According to r2SCAN, orthorhombic DySeO3Cl (Pnma) has a Dy-projected ⟨ω_ph⟩ of 132 cm^-1, a Se-projected ⟨ω_ph⟩ of 258 cm^-1, a Cl-projected ⟨ω_ph⟩ of 144 cm^-1 and an O-projected ⟨ω_ph⟩ of 431 cm^-1. According to HSE06, migration of the tantalum interstitial in ordered crystalline IGZO (+5 charge state) (remark: The r2SCAN search in the smaller supercell gave a path whose top lies 0.4 eV above this path's highest saddle in that same cell; In r2SCAN a form with the displaced host atom further from the guest, or the host further rearranged, lies up to 1.2 eV below the lowest compact form) has a migration energy barrier along the [0 1 0] direction of 1.66 eV. At the r2SCAN level, Cu3Au3Al2 (Pmmm) shows a second-order elastic constant C44 of 71.3 GPa, a second-order elastic constant C55 of 72.1 GPa and a second-order elastic constant C66 of 26.8 GPa. At the r2SCAN level, BaIn2Sn (P21/m) shows an occupation n_5p per Ba atom of 6.0, a Ba 5p-band center vs. E_F (occupied states) of -14.33 eV, an occupation n_5s per In atom of 1.3, an In 5s-band center vs. E_F (occupied states) of -5.42 eV, an occupation n_5p per In atom of 2.3 and an In 5p-band center vs. E_F (occupied states) of -2.71 eV. In experiments on YbB2 (P6/mmm), the volume is 11.38 Å³/atom (diffraction). According to r2SCAN, AlB2-type ytterbium diboride has a cell volume per atom of 11.6 Å3/atom. At the r²SCAN + spin-orbit coupling level, p-type conduction in monoclinic Pt3Sr2O8 (C2/m) (remark: The undoped crystal's own electrons and holes change the coefficient by 10 μV/K or more up to 10¹⁸ per cm³ at 900 K, and the second set's often at heavier doping and lower temperature too. Those values hang on the gap, and on giving electrons and holes the same relaxation time. r2SCAN usually makes a gap too narrow. HSE06 gives these bands a gap of 2.90 eV) shows a Seebeck coefficient at 600 K and a carrier concentration of 1e+18 cm⁻³ of 745 μV K⁻¹, a Seebeck coefficient at 600 K and a carrier concentration of 1e+19 cm⁻³ of 546 μV K⁻¹, a Seebeck coefficient at 600 K and a carrier concentration of 1e+20 cm⁻³ of 348 μV K⁻¹ and a Seebeck coefficient at 600 K and a carrier concentration of 1e+21 cm⁻³ of 150 μV K⁻¹. According to HSE06, the (0 0 1) surface of monoclinic Zn4Au2Zr3 (C2/m) (d_slab = 14.0 Å) (remark: doubtful: it includes the strain energy of another functional's geometry) has an E_surf of 1.41 J/m2. According to PET-OMAD-S (machine-learned potential), tetragonal ZrCu4Te4 (I-42m) has a Voigt–Reuss–Hill shear modulus of 26.41 GPa, an aggregate Young's modulus Y (VRH) of 68.85 GPa, a stiffness matrix element C11 of 83.29 GPa, a stiffness matrix element C12 of 40.94 GPa, a stiffness matrix element C13 of 46.11 GPa and a stiffness matrix element C33 of 94.20 GPa.